DFT results

Compound; Symmetry; Case; Functional; Volume [Å³ per atom]; observed
BiInRb2Cl6; No. 146; -; PET-MAD-S 1.6 (machine-learned potential); 35.0; -
WFr2OCl5; No. 107; under an applied pressure of 4 GPa; PET-MAD-S 1.6 (machine-learned potential); 25.6; -
scheelite GdLiF4; -; -; optB88-vdW; 12.5; -
CsRb2At3; P-3m1; +0.5% biaxial strain in the (0001) plane; GGA-PBEsol; 54.6; -
HfSn2S4; Pnma; -; r²SCAN+rVV10; 23.7; -
VCuK2Se4; No. 70; -; r²SCAN; 27.7; volume = 27.39 Å³/atom (293 K, diffraction)
BeSO4; No. 82; -; vdW-DF-cx; 11.6; volume = 11.59 Å³/atom (diffraction)
Ta6CoRu5; C2/m; -; r²SCAN; 15.6; -
Ba2Pd2TeSe; C2/m; -; r²SCAN; 27.6; -
CdMg4S4Se; I-4m2; -; r²SCAN; 23.9; -
AuYTe2; No. 8; -; r²SCAN+rVV10; 29.0; -
Pt4SrSi4; No. 97; -; r²SCAN; 18.1; -